Simulation summary

- orthorhombic ordered Zn₂NI₀.₅Br₀.₅ [Pmc2₁, #26]: PBE volume 19.6 Å³ per atom
- delta′-niobium nitride [P6₃/mmc, #194]: PBEsol volume 10.4 Å³ per atom [measured: volume = 10.55 Å³/atom (diffraction)]
- hexagonal Zr₅MnGa₃ [P6₃/mcm, #193]: r2SCAN volume 19.4 Å³ per atom
- willemite-II silicon nitride [I-43d, #220], at p = 12 GPa: PBEsol volume 9.2 Å³ per atom [measured: Si3N4 (P63/m) at ambient pressure: volume = 10.40 Å³/atom (295 K, diffraction)]
- Y2Fe14Co3 [R-3m]: r2SCAN volume 13.6 Å³ per atom
- orthorhombic titanium monoboride [Pnma, #62]: PBE volume 10.7 Å³ per atom [measured: volume = 10.67 Å³/atom (diffraction)]
- MgRh2Bi [Fm-3m]: r2SCAN volume 16.9 Å³ per atom
- rhombohedral RbSb(BF₄)F₃ [R3, #146]: r2SCAN volume 16.9 Å³ per atom